Simulation summary

With PBEsol ΔSCF, scaled to measurement, we obtain for Al4Be4CaSrN8 (P4/m, no. 83) an est. first 4f-to-5d transition energy of Ce(III) in absorption of 2.13 eV.